- V4O7F5 (space group P1, triclinic): HSE06 computed minimum direct band gap 2.90 eV
- Na2RaFeV2O8 (space group C2/m, monoclinic): HSE06 computed minimum direct band gap 2.32 eV, bandgap calculated with spin–orbit coupling (SOC) 2.20 eV
- Mn2TiSe3 (space group Pm, monoclinic): HSE06 computed minimum direct band gap 0.33 eV
- AcAs (space group Fm-3m): r2SCAN+rVV10 computed minimum direct band gap 0.49 eV, bandgap calculated with spin–orbit coupling (SOC) 0.15 eV
- AlTa4Te6Se2 (space group Imm2): HSE06 computed minimum direct band gap 0.64 eV
- AgAs3O8 (space group C2/m): HSE06 computed minimum direct band gap 2.33 eV, bandgap calculated with spin–orbit coupling (SOC) 2.26 eV
- Na2Zn3(SeO3)4 (space group C2/c, monoclinic): PBE+D3 computed minimum direct band gap 3.69 eV
- Li2Ta2Ir2GaAl (space group P-4m2): r2SCAN computed minimum direct band gap 1.69 eV, bandgap calculated with spin–orbit coupling (SOC) 0.72 eV
- ScInHfS5 (space group P-1, triclinic): r2SCAN+rVV10 computed minimum direct band gap 1.79 eV
- K3SmAc2Te6 (space group C2/m, monoclinic): HSE06 (remark: 4f levels left out) computed minimum direct band gap 2.42 eV, bandgap calculated with spin–orbit coupling (SOC) 2.00 eV, computed direct band gap with SOC 2.15 eV
- Rb2KScH6 (space group Fm-3m, cubic): HSE06 computed minimum direct band gap 4.28 eV, bandgap calculated with spin–orbit coupling (SOC) 4.28 eV
- zinc-blende boron nitride: HSEsol computed minimum direct band gap 10.65 eV, mass density 3.58 g cm⁻³, E_hull (compound itself excluded from the hull) -1281 meV atom⁻¹; vs measured: density 3.48 g/cm³ (cubic, theoretical full density); BN (hexagonal (h-BN), P63/mmc): smallest direct gap 6.45 eV (film, doped, 300 K, photocurrent excitation spectroscopy)
- InPa3N6 (space group Cmc21, orthorhombic): r2SCANh computed minimum direct band gap 2.76 eV, bandgap calculated with spin–orbit coupling (SOC) 2.42 eV, mass density 10.31 g cm⁻³, E_hull (compound itself excluded from the hull) 43 meV atom⁻¹
- Al2O3 (aluminum(III) oxide) (space group C2/m, monoclinic): HSE06 computed minimum direct band gap 5.55 eV; vs measured: Al2O3 (sapphire, R-3c): band gap 9.0 eV
- GeSiTe3 (space group P21/c): r2SCAN+rVV10 computed minimum direct band gap 0.51 eV
- TlAl3(BO3)4 (space group R32, rhombohedral): HSE06 computed minimum direct band gap 3.40 eV, bandgap calculated with spin–orbit coupling (SOC) 3.25 eV, computed direct band gap with SOC 3.42 eV
- K2Np3O8(TeO3)2 (space group P-1, triclinic): HSE06 computed minimum direct band gap 3.36 eV
- FrHCl2 (space group Immm, orthorhombic): HSE06 computed minimum direct band gap 6.33 eV, bandgap calculated with spin–orbit coupling (SOC) 6.32 eV, computed direct band gap with SOC 6.32 eV
- LiTl3F4 (space group Pmn21, orthorhombic): HSE06 computed minimum direct band gap 3.83 eV, bandgap calculated with spin–orbit coupling (SOC) 3.46 eV, computed direct band gap with SOC 3.66 eV
- C10H14O4Pd (space group P21/c): HSE06 computed minimum direct band gap 3.84 eV, bandgap calculated with spin–orbit coupling (SOC) 3.83 eV
- CsBiSeS (space group R3m, rhombohedral): HSE06 computed minimum direct band gap 2.14 eV, bandgap calculated with spin–orbit coupling (SOC) 1.26 eV, computed direct band gap with SOC 1.60 eV
- HgMnTeO6 (space group P312, trigonal): HSE06 computed minimum direct band gap 3.05 eV
- C8H8O4Zn (space group P-1, triclinic): r2SCAN+rVV10 computed minimum direct band gap 4.68 eV
- ZnSiAsP (space group I212121, orthorhombic): HSE06 computed minimum direct band gap 1.86 eV
- MgTiF5 (space group C2/c, monoclinic): HSE06 computed minimum direct band gap 3.61 eV
- CuGaSnSe4 (space group I-4, tetragonal): HSE06 computed minimum direct band gap 1.42 eV
- K3PmCl6 (space group P21/c, monoclinic): HSE06 (remark: 4f levels left out) computed minimum direct band gap 6.70 eV
- Ba3La2(CO3)5F2 (space group C2/m): HSE06 computed minimum direct band gap 6.45 eV, bandgap calculated with spin–orbit coupling (SOC) 6.37 eV
- SrAgP (space group P63/mmc, hexagonal): HSE06 computed minimum direct band gap 0.90 eV, bandgap calculated with spin–orbit coupling (SOC) 0.89 eV
- cubic tin(IV) oxide (space group Pa-3, cubic): HSE06 computed minimum direct band gap 2.67 eV, bandgap calculated with spin–orbit coupling (SOC) 2.57 eV, computed direct band gap with SOC 2.67 eV; vs measured: SnO2 (P42/mnm): band gap 3.6 eV (bulk); SnO2 (rutile, P42/mnm): band gap 3.6 eV (single crystal)
- NOCl (space group P21/c): HSE06 computed minimum direct band gap 2.78 eV, bandgap calculated with spin–orbit coupling (SOC) 2.75 eV
- FeSnF6 (space group P-1, triclinic): HSE06 computed minimum direct band gap 2.51 eV, bandgap calculated with spin–orbit coupling (SOC) 2.51 eV